DFT results

DFT (r2SCAN) run on BeGeAsP [Cc], (010) surface, ending in BeP over GeAs, from the bulk band edges finished: surface ionization energy = 5.34 eV
r2SCAN+rVV10 run on (110) tetragonal RaSnAs₂ surface [#140] finished: surface ionization energy = 2.10 eV
hybrid DFT (HSE06) run on ScIn(AsO4)2 [I-4m2], (101) surface, ending in In over 2 O, from the bulk band edges finished: surface ionization energy = 8.09 eV
r2SCAN+rVV10 run on PmCd2F7 [P63/mmc], (10-10) surface (remark: 4f levels left out) finished: surface ionization energy = 8.37 eV
DFT (r2SCAN) run on MgCdZn2Se4 [I-42m], (102) surface finished: surface ionization energy = 6.10 eV
DFT (r2SCAN) run on (0001) rhombohedral Bi₂Te₃ surface finished: surface ionization energy = 5.67 eV; vs observed: Bi2Te3 (R-3m): surface ionisation energy 5.3 eV (photoemission threshold)
hybrid DFT (HSE06) run on BaSr2Y6O12 [P-6], (11-20) surface, ending in half a plane of BaSr2 over 2 O and O, from the bulk band edges finished: surface ionization energy = 4.44 eV
DFT (r2SCAN) run on (110) sodalite-type Cd₄Al₆O₁₂Te surface finished: surface ionization energy = 5.57 eV
DFT (r2SCAN) run on (101) tetragonal Cs₃MgH₅ surface [#140], outermost layer half a plane of H, subsurface H and Cs, from the bulk band edges finished: surface ionization energy = 3.91 eV
DFT (r2SCAN) run on PbCd2Se3 [C2/c], (010) surface, 18.5 Å film finished: surface ionization energy = 4.79 eV
hybrid DFT (HSE06) run on (112̄0) trigonal RbGaPH surface [#156], 7.9 Å film finished: surface ionization energy = 3.90 eV
DFT (r2SCAN) run on (001) Ruddlesden–Popper NaLaTiO₄ surface, outermost layer Na, subsurface O, from the bulk band edges finished: surface ionization energy = 5.15 eV
DFT (r2SCAN) run on CaBiO3 [R3], (11-20) surface, ending in 2 O over O, from the bulk band edges finished: surface ionization energy = 5.60 eV
hybrid DFT (HSE06) run on (011̄) triclinic AgTiF₆ surface [#2], outermost layer F, subsurface 2 F, from the bulk band edges finished: surface ionization energy = 10.27 eV
DFT (r2SCAN) run on (110) cubic Ca₂BiO₄ surface [#227], outermost layer half a plane of CaO₂, subsurface CaBiO₂, from the bulk band edges finished: surface ionization energy = 4.70 eV
r2SCAN+rVV10 run on (110) monoclinic Ag₂In₂Te₃S surface [#5], outermost layer Ag, subsurface Te, from the bulk band edges finished: surface ionization energy = 5.17 eV
hybrid DFT (HSE06) run on BaCu2GeS4 [P3121], (10-10) surface, ending in S over Cu, S and BaGe, from the bulk band edges finished: surface ionization energy = 5.30 eV
r2SCAN+rVV10 run on BPH4 [Pmmn], (100) surface finished: surface ionization energy = 6.40 eV
DFT (r2SCAN) run on (001) NaCl-type KBr surface, 9.8 Å film finished: surface ionization energy = 6.25 eV; vs observed: KBr (Fm-3m): surface ionisation energy 8.37 eV (photoelectric threshold)
hybrid DFT (HSE06) run on CaSnO3 [R-3], (10-11) surface, 18.2 Å film finished: surface ionization energy = 6.03 eV; vs observed: CaSnO3 (Pnma): surface ionisation energy 8.305 eV (film, 12 nm, in situ UPS)
hybrid DFT (HSE06) run on ilmenite-type LiNbO3 [R-3], (10-14) surface, ending in O over 2 O, from the bulk band edges finished: surface ionization energy = 8.65 eV
r2SCAN+rVV10 run on (010) orthorhombic CoSbS surface [#29], no spin finished: surface ionization energy = 5.39 eV
r2SCAN+U run on (100) orthorhombic Ba₄FeTaO₈ surface [#65] finished: surface ionization energy = 3.02 eV
r2SCAN+rVV10 run on (310) cubic SiCF₈ surface [#215] finished: surface ionization energy = 10.92 eV